Computed values

When LaY3O4I4 [I4mm] is calculated with MACE-MPA-0+D3(BJ) (machine-learned potential), the shear modulus (Hill average) is 23.09 GPa, the Young's modulus (Hill average) is 55.49 GPa, the highest zone-centre vibration of the computed cell is 544.6 cm⁻¹, the energy of mixing from LaOI and YOI in the P4/nmm structure is 11.45 meV/atom and the Poisson's ratio (Hill average) is 0.201. When 3C-aluminium nitride is calculated with GGA-PBEsol, the shear modulus (Hill average) is 120.2 GPa, the Young's modulus (Hill average) is 300.6 GPa, the elastic constant C11 is 287.2 GPa, the elastic constant C12 is 157.8 GPa and the elastic constant C44 is 181.6 GPa. As measured, AlN (P63mc) has a shear modulus of 127 GPa (ceramic) and a Young's modulus of 300 GPa (technical ceramic, density 3.0 g/cm3). We ran PET-MAD-S 1.6 (machine-learned potential) on Mg4Sb2O9 [P-3c1] and found that its shear modulus (Hill average) is 92.78 GPa, its Young's modulus (Hill average) is 231.6 GPa, its elastic constant C11 is 287.9 GPa, its elastic constant C12 is 105.2 GPa, its elastic constant C13 is 78.69 GPa and its elastic constant C33 is 279.3 GPa. When ordered Hf0.5Zr0.5B [P4/mmm] is calculated with MACE-MPA-0 (machine-learned potential), the shear modulus (Hill average) is 80.96 GPa, the Young's modulus (Hill average) is 207.2 GPa, the elastic constant C11 is 260.0 GPa, the elastic constant C12 is 152.9 GPa, the elastic constant C13 is 54.41 GPa and the elastic constant C33 is 368.0 GPa. When Pb2SnSe3 [I4/mmm] is calculated with GGA-PBEsol, the shear modulus (Hill average) is 30.57 GPa, the Young's modulus (Hill average) is 77.23 GPa, the elastic constant C11 is 93.26 GPa, the elastic constant C12 is 57.71 GPa, the elastic constant C13 is 11.55 GPa and the elastic constant C33 is 140.8 GPa. When cubic strontium difluoride [Fm-3m] is calculated with GGA-PBEsol, the shear modulus (Hill average) is 34.45 GPa, the Young's modulus (Hill average) is 89.41 GPa, the elastic constant C11 is 125.5 GPa, the elastic constant C12 is 47.76 GPa, the elastic constant C44 is 31.78 GPa and the Poisson's ratio (Hill average) is 0.298. Measurements on SrF2 (Fm-3m) find a shear modulus of 35 GPa (298 K, ultrasonic pulse superposition), a Young's modulus of 90 GPa (cubic, polycrystal, 293 K), a C11 of 125 GPa (single crystal, 298 K, adiabatic), a C12 of 44 GPa (single crystal), a C44 of 31.28 GPa (fluorite, single crystal, 300 K, ultrasonic) and a Poisson's ratio of 0.29 (cubic, 293 K, polycrystal average from single-crystal data). When rock salt barium sulphide [Fm-3m] is calculated with GGA-PBEsol, the shear modulus (Hill average) is 26.08 GPa, the Young's modulus (Hill average) is 65.97 GPa, the elastic constant C11 is 104.8 GPa, the elastic constant C12 is 17.60 GPa, the elastic constant C44 is 18.24 GPa and the Poisson's ratio (Hill average) is 0.265. When cubic boron monoarsenide (at 3 GPa) is calculated with GGA-PBEsol, the shear modulus (Hill average) is 131.8 GPa, the Young's modulus (Hill average) is 307.2 GPa, the elastic constant C11 is 291.6 GPa, the elastic constant C12 is 83.88 GPa and the elastic constant C44 is 154.6 GPa. In the lab, BAs (F-43m) at ambient pressure shows a C11 of 291 GPa (single crystal, 295 K, picosecond interferometry) and a C44 of 173 GPa (single crystal, 295 K, picosecond interferometry). In the lab, BAs (cubic, F-43m) at ambient pressure shows a Young's modulus of 388 GPa (single crystal). In the lab, BAs (zinc blende, F-43m) at ambient pressure shows a C12 of 79.5 GPa (single crystal, from C11 and literature bulk modulus). In the lab, BAs (zincblende, F-43m) at ambient pressure shows a shear modulus of 128 GPa (single crystal, averaged).